DFT results

NiRhF6 [P312] | HSEsol | magnetic moment: 0.38 μB per atom
BaY2Si2O7F2 [P-1] | r2SCAN | volume per atom: 13.4 Å³/atom; vs observed: volume 13.37 Å³/atom (293 K, diffraction)
trigonal RuPt2O6 [P-31m] | PBEsol+DMFT | maximum dynamically screened moment of a d shell in the paramagnetic state: 1.731 μB | max. d-shell μ_inst: 2.075 μB
triclinic C7H8BrCuNO [P-1] | r2SCAN+rVV10 | average Bader volume of N: 12.3 Å3 | average Bader volume of H: 6.0 Å3 | average Bader volume of Cu: 13.3 Å3 | average Bader volume of C: 9.7 Å3 | average Bader volume of O: 12.8 Å3 | average Bader volume of Br: 37.9 Å3
monoclinic VTiNbS6 [Cm], uniaxial strain ∥ [010]: -2.25% | LDA | calculated band gap: 0.00 eV
triclinic Na3BiO(OH)4·2H2O [P-1] | r2SCAN+rVV10 | B/G: 2.18 | v_l: 3.88 km/s | shear wave velocity: 2.07 km/s | average speed of sound: 2.32 km/s | Θ_D: 326 K | minimum lattice thermal conductivity: 1.0 W/mK
monoclinic La6PTe3S2 [C2/m] | r2SCAN+rVV10 | real part of the relative permittivity at 633 nm: 1.0 | imaginary part of the dielectric constant at a wavelength of 633 nm: 2.4
tetragonal ordered Sr0.5Ca0.5Ag [P4/mmm] | r2SCAN | principal component of the electric field gradient at the strontium site: 1.78 ×10²¹ V/m² | Sr-site field-gradient asymmetry parameter: 0.00 | Sr quadrupolar coupling magnitude: 13.1 MHz | highest-frequency Sr NQR line: 2.18 MHz | principal component of the electric field gradient at the calcium site: -0.51 ×10²¹ V/m² | Ca-site field-gradient asymmetry parameter: 0.00
tetragonal LuInV2O8 [I-4] | r2SCAN+D3(BJ)-ATM | volume per atom: 11.1 Å³/atom
4H-carborundum, complex formed by Ti incorporated on the Si sublattice and O incorporated on the C sublattice | HSE06 | E_b (positive means attraction) for O_{C}•• + Ti_{Si}× → (O_{C}-Ti_{Si})••: 0.89 eV | E_b (positive means attraction) for O_{C}• + Ti_{Si}× → (O_{C}-Ti_{Si})•: 1.44 eV | E_b (positive means attraction) for O_{C}× + Ti_{Si}× → (O_{C}-Ti_{Si})×: 1.49 eV | E_b (positive means attraction) for O_{C}× + Ti_{Si}′ → (O_{C}-Ti_{Si})′: 1.89 eV
Zr2Ir [I4/mcm] | r2SCAN (remark: has imaginary modes; without LO-TO splitting) | highest Γ-point phonon frequency: 202 cm⁻¹
monoclinic Zn2Sn3O8 [C2/m] | r2SCANh | magnetic moment: 0.00 μB per atom
trigonal Ca4Ag3Au2 [P-3m1] | r2SCAN | λ at the reflectance dip: 540 nm | R at the reflectance dip: 60 %
tetragonal BaCu2Au9 [I4_1/amd] | r2SCAN | bare conduction-electron plasma energy E_p: 4.39 eV | smallest principal value of unscreened ħω_p: 4.13 eV | Q_LSP (−ε′/ε″) at 633 nm: 1.2 | absorptance averaged over the solar spectrum in the opaque limit: 29 % | daylight transmission at 10 nm thickness: 42 % | energy width ΔE of the hyperbolic window: 0.00 eV
glassy Si2N2O, Ca at an interstitial site, site-averaged | HSE06 (remark: this method failed its lab check in oxides; a learned potential made the glass; only 3 of 6 sites gave a value) | effective correlation energy U_eff at q = +1: -0.04 eV
trigonal Sr2CaO3 [P-3m1] | rigid-ion Morse (force field) | frequency of the lowest Γ-point optical mode (negative values denote imaginary frequencies): 110.4 cm⁻¹
cubic Hf3Zn3N [Fd-3m] | r2SCAN | L* (CIELAB colour): 76 | a* coordinate in CIELAB color space: 0.00 | color parameter b*: 6 | C* value in CIELAB color space: 6
hexagonal SrNi2Cu3 [P6/mmm] | r2SCAN | elastic constant C11: 149 GPa | elastic constant C12: 77.5 GPa | elastic constant C13: 82.3 GPa | elastic constant C33: 212 GPa | elastic constant C44: 60.6 GPa
orthorhombic Nd3Ir [Pnma] | r2SCAN | volume per atom: 29.9 Å³/atom
monoclinic PbBi2F8 [C2/m] | r2SCAN | energy above the convex hull: 33 meV/atom | cohesion energy: 3.89 eV/atom | density: 8.06 g cm⁻³ | SOC-corrected formation energy: -2.428 eV/atom
tetragonal Pt3AuBe2 [P4/mmm] | r2SCAN | N_5d(E_F) of Pt in states/(eV·Pt atom): 0.25 | N_5d(E_F) of Au in states/(eV·Au atom): 0.17
orthorhombic YPd4Si [Cmmm] | r2SCAN | ε_2 at 0.5 eV excluding the intraband (Drude) term: 84 | ε_2 at 0.75 eV excluding the intraband (Drude) term: 59 | ε_2 at 1 eV excluding the intraband (Drude) term: 40 | ε_2 at 1.25 eV excluding the intraband (Drude) term: 31 | ε_2 at 1.5 eV excluding the intraband (Drude) term: 24 | ε_2 at 2 eV excluding the intraband (Drude) term: 14
hexagonal Y6FeAl2 [P-62m] | r2SCAN + SOC | spin-only saturation magnetization μ₀M_s: 0.06 T
PbAlO(BO3) [Pnma] | r2SCAN | root-mean-square displacement of Pb along one axis at 298 K: 0.081 Å | root-mean-square displacement of Al along one axis at 298 K: 0.070 Å | root-mean-square displacement of B along one axis at 298 K: 0.072 Å | root-mean-square displacement of O along one axis at 298 K: 0.080 Å